r²SCAN+rVV10 run on cristobalite-like germanium diselenide (GeSe2) (No. 122) finished: volume at 300 K = 27.27 Å³/atom, density at 300 K = 4.68 g/cm³, static bulk modulus = 21 GPa, bulk modulus at 0 K = 20 GPa, bulk modulus at 300 K = 19 GPa, heat capacity at constant pressure at 300 K = 70.5 J/(mol K); vs experiment: GeSe2 (amorphous): density = 4.16 g/cm³ (293 K); GeSe2 (phase not stated): heat capacity = 71.7 J/(mol K) (298.15 K, adiabatic calorimetry)
DFT (r2SCAN) run on InGa3O6 (P-1) finished: volume at 300 K = 11.47 Å³/atom, density at 300 K = 6.08 g/cm³, static bulk modulus = 163 GPa, bulk modulus at 0 K = 159 GPa, bulk modulus at 300 K = 158 GPa, heat capacity at constant pressure at 300 K = 188 J/(mol K)
r²SCAN+rVV10 run on Zn2TeSe (I-42d) finished: volume at 300 K = 25.34 Å³/atom, density at 300 K = 5.53 g/cm³, static bulk modulus = 59 GPa, bulk modulus at 0 K = 59 GPa, bulk modulus at 300 K = 58 GPa, heat capacity at constant pressure at 300 K = 96.0 J/(mol K)
DFT (r2SCAN) run on Mg2B24C (P-4n2) finished: volume at 300 K = 7.63 Å³/atom, density at 300 K = 2.58 g/cm³, static bulk modulus = 215 GPa, bulk modulus at 0 K = 207 GPa, bulk modulus at 300 K = 206 GPa, heat capacity at constant pressure at 300 K = 313 J/(mol K)
DFT (r2SCAN) run on La5Ru3Al2 (I213) finished: volume at 300 K = 24.92 Å³/atom, density at 300 K = 7.01 g/cm³, static bulk modulus = 73 GPa, bulk modulus at 0 K = 72 GPa, bulk modulus at 300 K = 70 GPa, heat capacity at constant pressure at 300 K = 249 J/(mol K)
DFT (r2SCAN) run on spinel ZnGa2O4 (Fd-3m) finished: volume at 300 K = 10.43 Å³/atom, density at 300 K = 6.12 g/cm³, static bulk modulus = 198 GPa, bulk modulus at 0 K = 192 GPa, bulk modulus at 300 K = 190 GPa, heat capacity at constant pressure at 300 K = 133.0 J/(mol K); vs experiment: density = 6.1544 g/cm³, bulk modulus = 233 GPa (spinel)
DFT (r2SCAN) run on normal spinel magnesium indium sulfide (MgIn2S4) finished: volume at 300 K = 22.72 Å³/atom, density at 300 K = 3.99 g/cm³, static bulk modulus = 72 GPa, bulk modulus at 0 K = 71 GPa, bulk modulus at 300 K = 70 GPa, heat capacity at constant pressure at 300 K = 160.3 J/(mol K); vs experiment: volume = 21.80 Å³/atom (diffraction), density = 4.132 g/cm³ (spinel, X-ray density)
DFT (r2SCAN) run on anatase TiO2 (I41/amd) finished: volume at 300 K = 11.51 Å³/atom, density at 300 K = 3.84 g/cm³, static bulk modulus = 190 GPa, bulk modulus at 0 K = 186 GPa, bulk modulus at 300 K = 185 GPa, heat capacity at constant pressure at 300 K = 56.1 J/(mol K); vs experiment: volume = 11.36 Å³/atom (diffraction), density = 3.8 g/cm³ (anatase, powder, 298 K), bulk modulus = 179 GPa (anatase), heat capacity = 56.44 J/(mol K) (anatase, 298.15 K)
DFT (r2SCAN) run on CuAl₃P₂Se₂ (No. 115) finished: volume at 300 K = 21.22 Å³/atom, density at 300 K = 3.56 g/cm³, static bulk modulus = 81 GPa, bulk modulus at 0 K = 80 GPa, bulk modulus at 300 K = 79 GPa, heat capacity at constant pressure at 300 K = 174.4 J/(mol K)
DFT (r2SCAN) run on double perovskite calcium orthotellurate (Ca3TeO6) finished: volume at 300 K = 13.14 Å³/atom, density at 300 K = 4.35 g/cm³, static bulk modulus = 125 GPa, bulk modulus at 0 K = 122 GPa, bulk modulus at 300 K = 119 GPa, heat capacity at constant pressure at 300 K = 196 J/(mol K)
DFT (r2SCAN) run on Sc₃GaO₆ (No. 148) finished: volume at 300 K = 11.48 Å³/atom, density at 300 K = 4.35 g/cm³, static bulk modulus = 189 GPa, bulk modulus at 0 K = 184 GPa, bulk modulus at 300 K = 182 GPa, heat capacity at constant pressure at 300 K = 191 J/(mol K)
DFT (r2SCAN) run on Ca4Bi2O9 (P-3c1) finished: volume at 300 K = 14.62 Å³/atom, density at 300 K = 5.47 g/cm³, static bulk modulus = 109 GPa, bulk modulus at 0 K = 106 GPa, bulk modulus at 300 K = 104 GPa, heat capacity at constant pressure at 300 K = 308 J/(mol K)
DFT (r2SCAN) run on cubic cadmium indium sulfide (CdIn2S4) finished: volume at 300 K = 23.46 Å³/atom, density at 300 K = 4.75 g/cm³, static bulk modulus = 74 GPa, bulk modulus at 0 K = 72 GPa, bulk modulus at 300 K = 71 GPa, heat capacity at constant pressure at 300 K = 162.4 J/(mol K); vs experiment: volume = 22.48 Å³/atom (diffraction), density = 4.93 g/cm³ (spinel), bulk modulus = 78 GPa (powder, high-pressure X-ray diffraction), heat capacity = 166.8 J/(mol K) (300 K)
r²SCAN+rVV10 run on In₇GaP₈ (No. 216) finished: volume at 300 K = 24.93 Å³/atom, density at 300 K = 4.67 g/cm³, static bulk modulus = 72 GPa, bulk modulus at 0 K = 71 GPa, bulk modulus at 300 K = 71 GPa, heat capacity at constant pressure at 300 K = 360 J/(mol K)
r²SCAN+U run on hausmannite (manganese(II,III) oxide) (Mn3O4) finished: volume at 300 K = 11.43 Å³/atom, density at 300 K = 4.75 g/cm³, static bulk modulus = 140 GPa, bulk modulus at 0 K = 136 GPa, bulk modulus at 300 K = 133 GPa, heat capacity at constant pressure at 300 K = 136.5 J/(mol K); vs experiment: volume = 11.22 Å³/atom (diffraction), density = 4.83 g/cm³, bulk modulus = 137 GPa (hausmannite, powder, isothermal, pressure derivative assumed 4, static compression), heat capacity = 139.4 J/(mol K) (298.15 K)
DFT (r2SCAN) run on AgCd2AlS4 (I-42m) finished: volume at 300 K = 23.43 Å³/atom, density at 300 K = 4.32 g/cm³, static bulk modulus = 64 GPa, bulk modulus at 0 K = 63 GPa, bulk modulus at 300 K = 63 GPa, heat capacity at constant pressure at 300 K = 180.8 J/(mol K)
DFT (r2SCAN) run on yttrium carbonate (Y2(CO3)3) (No. 199) finished: volume at 300 K = 13.67 Å³/atom, density at 300 K = 3.10 g/cm³, static bulk modulus = 70 GPa, bulk modulus at 0 K = 69 GPa, bulk modulus at 300 K = 69 GPa, heat capacity at constant pressure at 300 K = 216 J/(mol K)
DFT (r2SCAN) run on indium gallium zinc oxide (ZnInGaO4) (No. 160) finished: volume at 300 K = 11.76 Å³/atom, density at 300 K = 6.33 g/cm³, static bulk modulus = 181 GPa, bulk modulus at 0 K = 176 GPa, bulk modulus at 300 K = 174 GPa, heat capacity at constant pressure at 300 K = 137.2 J/(mol K); vs experiment: ZnInGaO4 (R-3m): density = 6.1 g/cm³ (single crystal, epitaxial film, X-ray reflectivity)
DFT (r2SCAN) run on corundum-type gallium oxide (Ga2O3) finished: volume at 300 K = 9.75 Å³/atom, density at 300 K = 6.39 g/cm³, static bulk modulus = 234 GPa, bulk modulus at 0 K = 227 GPa, bulk modulus at 300 K = 224 GPa, heat capacity at constant pressure at 300 K = 94.0 J/(mol K); vs experiment: density = 6.44 g/cm³ (corundum, calculated from unit cell), bulk modulus = 220 GPa (powder, synchrotron X-ray diffraction in a diamond-anvil cell); Ga2O3 (C2/m): volume = 10.44 Å³/atom (273 K, diffraction), heat capacity = 22.433 cal/(mol K) (298 K)
r²SCAN+U run on rhombohedral perovskite LaNiO₃ finished: volume at 300 K = 11.54 Å³/atom, density at 300 K = 7.07 g/cm³, static bulk modulus = 173 GPa, bulk modulus at 0 K = 168 GPa, bulk modulus at 300 K = 163 GPa, heat capacity at constant pressure at 300 K = 106.0 J/(mol K); vs experiment: volume = 11.25 Å³/atom (diffraction), density = 7.219 g/cm³ (rhombohedral), bulk modulus = 188 GPa (powder, room-temperature measurement)
DFT (r2SCAN) run on Sr₄PtO₆ (No. 167) finished: volume at 300 K = 15.06 Å³/atom, density at 300 K = 6.43 g/cm³, static bulk modulus = 104 GPa, bulk modulus at 0 K = 102 GPa, bulk modulus at 300 K = 99 GPa, heat capacity at constant pressure at 300 K = 235 J/(mol K); vs experiment: volume = 14.81 Å³/atom (diffraction)
DFT (r2SCAN) run on Ga₈As₇P (No. 216) finished: volume at 300 K = 22.58 Å³/atom, density at 300 K = 5.12 g/cm³, static bulk modulus = 74 GPa, bulk modulus at 0 K = 73 GPa, bulk modulus at 300 K = 72 GPa, heat capacity at constant pressure at 300 K = 370 J/(mol K)
r²SCAN+U run on GdVO3 (Pnma) finished: volume at 300 K = 11.65 Å³/atom, density at 300 K = 7.30 g/cm³, static bulk modulus = 194 GPa, bulk modulus at 0 K = 190 GPa, bulk modulus at 300 K = 187 GPa, heat capacity at constant pressure at 300 K = 99.0 J/(mol K); vs experiment: density = 7.41 g/cm³ (perovskite, from unit-cell volume), heat capacity = 98.4 J/(mol K) (298 K)
DFT (r2SCAN) run on perovskite gadolinium scandate (GdScO3) finished: volume at 300 K = 12.64 Å³/atom, density at 300 K = 6.57 g/cm³, static bulk modulus = 176 GPa, bulk modulus at 0 K = 172 GPa, bulk modulus at 300 K = 169 GPa, heat capacity at constant pressure at 300 K = 101.0 J/(mol K); vs experiment: volume = 12.47 Å³/atom (diffraction), density = 6.638 g/cm³ (perovskite, from unit-cell volume)
DFT (r2SCAN) run on Y₃ScO₆ (No. 206) finished: volume at 300 K = 14.29 Å³/atom, density at 300 K = 4.74 g/cm³, static bulk modulus = 154 GPa, bulk modulus at 0 K = 150 GPa, bulk modulus at 300 K = 148 GPa, heat capacity at constant pressure at 300 K = 202 J/(mol K)
DFT (r2SCAN) run on MgCdGe₂P₄ (No. 82) finished: volume at 300 K = 22.39 Å³/atom, density at 300 K = 3.76 g/cm³, static bulk modulus = 72 GPa, bulk modulus at 0 K = 71 GPa, bulk modulus at 300 K = 71 GPa, heat capacity at constant pressure at 300 K = 176.0 J/(mol K)
DFT (r2SCAN) run on La3Ta2N6 (I4/mmm) finished: volume at 300 K = 15.34 Å³/atom, density at 300 K = 8.49 g/cm³, static bulk modulus = 171 GPa, bulk modulus at 0 K = 168 GPa, bulk modulus at 300 K = 165 GPa, heat capacity at constant pressure at 300 K = 229 J/(mol K); vs experiment: volume = 15.38 Å³/atom (293 K, diffraction)
DFT (r2SCAN) run on zinc orthotitanate (Zn2TiO4) (No. 95) finished: volume at 300 K = 10.90 Å³/atom, density at 300 K = 5.28 g/cm³, static bulk modulus = 179 GPa, bulk modulus at 0 K = 174 GPa, bulk modulus at 300 K = 171 GPa, heat capacity at constant pressure at 300 K = 139.3 J/(mol K); vs experiment: volume = 10.81 Å³/atom (diffraction); Zn2TiO4 (Fd-3m): heat capacity = 137.3 J/(mol K) (298.15 K); Zn2TiO4 (alloy, Fd-3m): bulk modulus = 162 GPa (synchrotron XRD in a diamond-anvil cell); Zn2TiO4 (spinel, Fd-3m): density = 5.295 g/cm³ (X-ray density)
r²SCAN+U run on melilite-type Sr₂MnGe₂O₇ finished: volume at 300 K = 15.48 Å³/atom, density at 300 K = 4.36 g/cm³, static bulk modulus = 80 GPa, bulk modulus at 0 K = 78 GPa, bulk modulus at 300 K = 76 GPa, heat capacity at constant pressure at 300 K = 238 J/(mol K)
DFT (r2SCAN) run on manganese monogermanide (MnGe) (No. 198) finished: volume at 300 K = 14.69 Å³/atom, density at 300 K = 7.21 g/cm³, static bulk modulus = 75 GPa, bulk modulus at 0 K = 71 GPa, bulk modulus at 300 K = 65 GPa, heat capacity at constant pressure at 300 K = 50.2 J/(mol K); vs experiment: bulk modulus = 106 GPa (cubic B20, powder, neutron diffraction under pressure)
DFT (r2SCAN) run on Bi2Ge3O9 (P63/m) finished: volume at 300 K = 15.13 Å³/atom, density at 300 K = 6.11 g/cm³, static bulk modulus = 50 GPa, bulk modulus at 0 K = 48 GPa, bulk modulus at 300 K = 47 GPa, heat capacity at constant pressure at 300 K = 263 J/(mol K); vs experiment: volume = 14.86 Å³/atom (diffraction)
r²SCAN+U run on ZnMnGeO₄ (No. 62) finished: volume at 300 K = 11.90 Å³/atom, density at 300 K = 5.12 g/cm³, static bulk modulus = 126 GPa, bulk modulus at 0 K = 123 GPa, bulk modulus at 300 K = 120 GPa, heat capacity at constant pressure at 300 K = 137.9 J/(mol K)